BaGeBr6 (space group Fm-3m) / GGA-PBEsol / E<sub>form</sub>: -1.09 eV per atom
orthorhombic PtW<sub>2</sub>Ti<sub>3</sub>B<sub>8</sub> (space group Pmmm) / r²SCAN / E<sub>form</sub>: -0.79 eV per atom
monoclinic SnTiO<sub>2</sub> (space group P2<sub>1</sub>) / r2SCAN+U+rVV10 / E<sub>form</sub>: -2.42 eV per atom
HgGeSe (space group P21/m) / r2SCAN+rVV10 / E<sub>form</sub>: -0.10 eV per atom
Ba3P2O (space group Pbam) / r2SCAN+rVV10 / E<sub>form</sub>: -1.81 eV per atom
orthorhombic TiBeGeO<sub>5</sub> (space group Pnma) / r²SCAN / E<sub>form</sub>: -2.50 eV per atom
AgCuHfSe3 (space group Cmcm) / r²SCAN / E<sub>form</sub>: -0.80 eV per atom
orthorhombic CuPdLa<sub>2</sub>Si<sub>4</sub> (space group Amm2) / MS-B86bl (remark: doubtful: it includes the strain energy of another functional's geometry) / E<sub>form</sub>: -0.74 eV per atom
orthorhombic PtBa<sub>5</sub>As<sub>2</sub>O (space group Cmc2<sub>1</sub>) / r2SCAN+rVV10 / E<sub>form</sub>: -1.54 eV per atom
monoclinic MnCuSe<sub>4</sub> (space group P2<sub>1</sub>/c) / r²SCAN / E<sub>form</sub>: -0.38 eV per atom
tetragonal HfSc<sub>2</sub>MgTe<sub>6</sub> (space group I4<sub>1</sub>/amd) / r2SCAN+rVV10 / E<sub>form</sub>: -1.18 eV per atom
Co2TiGa (space group Fm-3m) / optB88-vdW / E<sub>form</sub>: -0.52 eV per atom [lab value: formation enthalpy -216.8 kJ/mol (powder, 298 K, high-temperature direct synthesis calorimetry)]
monoclinic Fe<sub>2</sub>Ca<sub>2</sub>P<sub>2</sub>N (space group C2/m) / r²SCAN / E<sub>form</sub>: -0.96 eV per atom
rhombohedral CsPS<sub>2</sub> (space group R-3m) / vdW-DF-C09 / E<sub>form</sub>: -0.67 eV per atom
Be2SnSiP4 (space group I-4) / r²SCAN / E<sub>form</sub>: -0.36 eV per atom
TlAsSe2 (space group P21/c) / r2SCAN0 / E<sub>form</sub>: -0.31 eV per atom
monoclinic Ga<sub>2</sub>BaI<sub>8</sub> (space group C2/m) / r2SCAN+rVV10 / E<sub>form</sub>: -0.94 eV per atom
trigonal CaBa<sub>3</sub>Te<sub>2</sub>O<sub>9</sub> (space group P-3m1) / r²SCAN / E<sub>form</sub>: -2.36 eV per atom
monoclinic Ag<sub>5</sub>SF<sub>2</sub> (space group Cm) / r²SCAN / E<sub>form</sub>: -0.60 eV per atom
triclinic VSc<sub>2</sub>O<sub>5</sub> (space group P1) / r2SCAN+U / E<sub>form</sub>: -3.40 eV per atom
monoclinic V<sub>2</sub>LuK<sub>3</sub>O<sub>8</sub> (space group P2<sub>1</sub>/m) / r²SCAN / E<sub>form</sub>: -2.80 eV per atom
tetragonal ordered Zr<sub>2</sub>Sn<sub>0.75</sub>Ge<sub>0.25</sub> (space group I4mm) / HSE / E<sub>form</sub>: -0.57 eV per atom
GaV2Cl6 (space group C2/m) / r2SCAN+U+rVV10 / E<sub>form</sub>: -1.38 eV per atom
tetragonal Ga<sub>3</sub>ZnPt<sub>4</sub>Ba<sub>2</sub> (space group P-4m2) / r²SCAN / E<sub>form</sub>: -0.84 eV per atom